Laboratory data

Q: What volume of the conventional unit cell has been measured for LiMo2AsO9 (Pmmn, Z = 2, 298 K, diffraction)?
A: 369.1 Å³.